Simulation summary

| crystal | space group | system | functional | work function [eV] | experiment |
|---|---|---|---|---|---|
| NiPd5 | P4/mmm | (001) surface, ending in Pd over Ni | r2SCAN meta-GGA | 4.85 | - |
| Zr6Re2Os | Cmcm, orthorhombic | (021) face | r2SCAN meta-GGA | 3.33 | - |
| tantalum diselenide | R-3m, rhombohedral | (0001) face, top layer Se, then Ta | r2SCAN+rVV10 | 4.83 | TaSe2 (P63/mmc): work function 5.5 eV (film, 4 layers, in-situ ultraviolet photoemission) |
| LaRuIrP2 | P4/nmm, tetragonal | (100) face, d_slab = 6.3 Å | HSE06 hybrid DFT | 3.81 | - |